DFT results

| crystal | symmetry | case | functional | remark | result | experiment |
|---|---|---|---|---|---|---|
| LiBO2 | I-42d | - | DFT (PBEsol) | - | cell volume per atom 7.2 Å³/atom | LiBO2 (P21/c): volume 9.26 Å³/atom (diffraction) |
| tetragonal SnSiGe2 | P-4m2, no. 115 | - | rSCAN | - | ΔEf 0.08 eV/atom | - |
| orthorhombic TiNb2Cd | Cmm2, no. 35 | - | r2SCAN+rVV10 | - | ΔEf 0.01 eV/atom | - |
| monoclinic LiMoP2O7 | C2, no. 5 | - | DFT (r2SCAN) | - | ρ_calc 3.72 g cm⁻³; E_coh 5.37 eV/atom | - |
| trigonal InAlN2 | P3m1, no. 156 | - | RPBE | - | electron band mass 0.15 m0 | - |
| SrPb3Ti4O12 | I4mm | temperature: 300, bands: hse06, carriers: holes, doping: 19 | perturbation theory (r2SCAN) | - | ε∞ (AMSET input) 5.7 | - |
| rhombohedral Au2SnSb3 | R-3, no. 148 | - | r2SCAN+rVV10 | - | magnetic moment 0.00 μB/atom | - |
| orthorhombic Rb2SiP2 | Ibam, no. 72 | - | HSEsol | - | magnetic moment 0.00 μB/atom | - |
| rock-salt ZrN | Fm-3m | at 16 GPa | optB88-vdW | - | cell volume per atom 11.5 Å³/atom | ZrN (Fm-3m) at ambient pressure: volume 11.99 Å³/atom (diffraction) |
| NbVRuC | P-6m2 | - | PET-MAD-S 1.6 (machine-learned potential) | - | lowest Γ-point phonon frequency excluding acoustic modes (imaginary reported as negative) 40.49 cm-1 | - |
| stishovite (silica) | P42/mnm, no. 136 | [110] axis strained uniaxially by -3.6% | BKS (force field) | - | cell volume per atom 7.5 Å³/atom | unstrained SiO2 (P42/mnm): volume 7.75 Å³/atom (diffraction) |
| orthorhombic Ge3SiO8 | Cmmm, no. 65 | (001)-plane biaxial strain: +3%, cell clamped out of plane | DFT (PBEsol) | without LO-TO splitting | highest Γ-point phonon frequency 776 cm-1 | - |